Simulation summary

C12H16N6Zn (Fddd) | r2SCAN+rVV10 | energy above the hull (EAH) 150 meV/atom | cohesive energy 4.67 eV/atom | mass density 1.61 g/cm^3
RbNa2Np2O7 (I4/mmm) | HSE06 | calculated smallest direct gap 3.18 eV
Ag2(NO3)Cl (Pnma) | r2SCAN+SOC | spin splitting of the valence band 0.00 meV | linear-in-k valence-band spin-splitting parameter 0.00 eV Å | energy separation of the spin-split conduction bands 0.00 meV | conduction-band spin-splitting coefficient α 0.00 eV Å
alpha-NaCuPO4 | r2SCAN and HSE06 | piezoelectric stress coefficient e33 maximized over crystal orientation 0.06 C/m2 | max. longitudinal piezo coefficient d 0.9 pC/N | max. piezo charge constant d (shear mode) 3.8 pC/N | absolute value of the hydrostatic piezoelectric charge coefficient 0.0 pC/N | effective g33 along the optimum direction 14.6 mV m/N | largest squared thickness coupling factor 0.0 %
irarsite (IrAsS) (P2_13), mobile electrons | HSE06+SOC | S (300 K, doping 1e+18 cm⁻³) -433 μV/K | S (300 K, doping 1e+19 cm⁻³) -240 μV/K | S (300 K, doping 1e+20 cm⁻³) -94 μV/K | S (300 K, doping 1e+21 cm⁻³) -71 μV/K
Sc2HfCu4Si4 (Immm) | r2SCAN | worst-axis resistivity scaling figure of merit ρ0 × λ 27.7 ×10⁻¹⁶ Ω m²
Fe7Al8 (C222_1) | PBEsol+DMFT at 600 K with a fixed double counting | proportion of states on the magnetic ions at the poorer edge of the DMFT band gap, defined as 0 if the gap is absent or set by a broad band 0.00 %
C12H18Cl4N2 (P-1) | r2SCAN+rVV10 | energy above the hull (EAH) 198 meV/atom | cohesive energy 4.33 eV/atom | mass density 1.48 g/cm^3
CoSn8 (P-62m) | r2SCAN | mean Bader atomic volume of cobalt 14.8 Å3 | mean Bader atomic volume of tin 26.5 Å3
NaZn4As3 (R-3m) | r2SCAN | high-frequency dielectric constant 12.0 | vibrational part of the static dielectric constant 22.0 | RI 3.46 | birefringence magnitude 0.653 | below-bandgap Fresnel reflectance 0.305 | electronic polarizability 30.3 Å³ per formula unit
Sr2Cu2US5 (C2/m) | r2SCAN | VBM offset between the two spin channels 0.33 eV | spin splitting between the conduction band edges 0.41 eV
Sn2O(PO4)2 (Pnma) | r2SCAN | energy above the hull (EAH) 74 meV/atom | cohesive energy 5.07 eV/atom | mass density 3.98 g/cm^3 | formation enthalpy with spin-orbit coupling -2.075 eV/atom
C2H12Cl4N4O2OsS2 (P-4) | r2SCAN+rVV10 | mean atoms-in-molecules (AIM) charge on Cl -0.57 e
Na2La2Ti3O10 (I4/mmm) | HSE06 | calculated band-gap energy 3.66 eV; vs lab value: band gap = 3.5 eV (powder)
GaBr2I (P-1) | LDA | mh* (harmonic average over directions) 0.706 m_e | G_Hill 6.07 GPa | E_VRH 15.66 GPa | Poisson's ratio (Voigt–Reuss–Hill average) 0.290
Aurivillius-phase CaBi2Ta2O9 (Cmc2_1), bismuth on the tantalum site | r2SCAN with HSE06 band edges | emission FWHM at room temperature for electron capture in charge state -1 0.64 eV
Sr2Pd12Ga7 (P-6) | r2SCAN | closest Pd–Ga contact distance 2.45 angstrom | closest Sr–Pd contact distance 3.21 angstrom | closest Sr–Ga contact distance 3.29 angstrom
Yb2MgSi2 (P4/mbm) | r2SCAN | C11 112 GPa | C12 30.0 GPa | C13 43.3 GPa | C33 103 GPa | C44 67.4 GPa | C66 68.5 GPa
Cd2Zn2TeSe3 (C2), mobile electrons | HSE06+SOC | S (600 K, doping 1e+18 cm⁻³) -316 μV/K | S (600 K, doping 1e+19 cm⁻³) -140 μV/K | S (600 K, doping 1e+20 cm⁻³) -43 μV/K
HfFe2Al5 (I4/mmm) | r2SCAN | θCW 1270 K
Na2S2O7 (P-1) | HSE06 | calculated band-gap energy 7.39 eV
Sn2O(SO4) (P-421c) | r2SCAN | electron Fröhlich coupling constant 9.12 | hole–LO-phonon Fröhlich coupling αh 6.82 | average longitudinal optical (LO) phonon energy 39 meV
α-AgAlO2, -1.6% biaxial strain in the (0001) plane | PET-MAD-S 1.6+D3(BJ) (machine-learned potential) | average volume per atom 10.6 Å³/atom; vs lab value: unstrained AgAlO2 (P63/mmc): volume = 11.09 Å³/atom (diffraction)
Ti3Pt4Bi2Sb2 (I-42m), (101) surface, ending in half a plane of Bi over Pt | r2SCAN | occupied surface-state energy relative to the VBM 0.17 eV | onset of empty surface states below the bulk CB edge 0.31 eV | direction-averaged surface stress (tensile positive) 1.4 N/m
CsTm5Te8 (C2/m) | r2SCAN+rVV10 | density-of-states mass of conduction electrons 0.64 m_e | effective DOS Nc (T = 300 K) 1.3e+19 cm⁻³ | E_CB2 − E_CB1 0.37 eV | hole eff. mass 0.51 m_e | mh* (DOS) 0.75 m_e | Nv at room temperature 1.6e+19 cm⁻³
NaTcO(AsO4) (Pna2_1), (001) face | r2SCAN | surface energy γ 0.68 J/m2
Co5RhO8 (R-3m) | r2SCAN+U | phonon cutoff frequency 698 cm-1 | highest long-wavelength LO phonon frequency ωLO 688 cm-1 | average phonon wavenumber 423 cm-1 | equivalent Debye temperature for the first phonon frequency moment 811 K | width of the widest forbidden frequency range between phonon bands 0 cm-1 | zero-point energy correction 78.6 meV/atom
HgHfN2 (R-3m) | PBEsol | lowest zone-centre optic mode frequency (negative when imaginary) 67.01 cm-1
body-centered cubic K, +2% biaxial strain in the (001) plane | optPBE-vdW | N(E) within ~0.2 eV of EF 0.747 states/eV per atom | Fermi-surface average of vF 8.246 10⁵ m/s | ħω_p (directional average) 4.215 eV | ωp (basal plane) 4.216 eV | ωp ∥ c 4.211 eV | orientation-averaged ρλ product 21.91 10⁻¹⁶ Ω m²; vs lab value: unstrained K (Im-3m): plasma energy = 3.94 eV (from optical plasma edge, core polarisation neglected), plasma energy = 3.84 eV (300 K, extrapolated from infrared, Drude fit from infrared); unstrained K (bcc, Im-3m): plasma energy = 3.72 eV (optical)
MgO (P6_3mc), at 600 K | r2SCAN | 50% thermal conductivity accumulation frequency 189 cm-1 | 90% thermal conductivity accumulation frequency 376 cm-1
Nb3B4 (C2/m), substitutional zirconium on the niobium site (7-fold site), 1 in 15 | SG4 (remark: doubtful: it includes the strain energy of another functional's geometry) | ΔE_sub 0.05 eV
RuSbAs (Pmn2_1), on the lattice of NiSbAs | r2SCAN | average nearest-neighbour interatomic distance 2.403 angstrom | mean Ru-site bond distance (CN = 6) 2.484 angstrom